La3Te4 (I-43d); a learned potential, at 300 K with vibrations, on a structure that the potential relaxed and DFT didn't; mean atomic volume at T = 300 K from a machine-learned force field with lattice vibrations 31.83 Å^3/atom [measured: volume 31.88 Å³/atom (diffraction)]